Q: What does HSE give for Ba₂Rh₂Si₃Ge₃ [C2]?
A: The mean atomic volume is 20 Å³ per atom.

In experiments on InTeI (P21/c), the volume is 38.96 Å³/atom (diffraction).
Q: What does LDA give for InTeI [P1̄]?
A: The mean atomic volume is 37 Å³ per atom.

Q: What does GGA-PBEsol give for BeCdSn₂Bi₄ [I4̄]?
A: The mean atomic volume is 34 Å³ per atom.

When K2Na(NH2)3 (P42/m) is measured, the volume is 12.64 Å³/atom (diffraction).
Q: What does r²SCAN give for K2Na(NH2)3 [P42/m]?
A: The mean atomic volume is 13 Å³ per atom.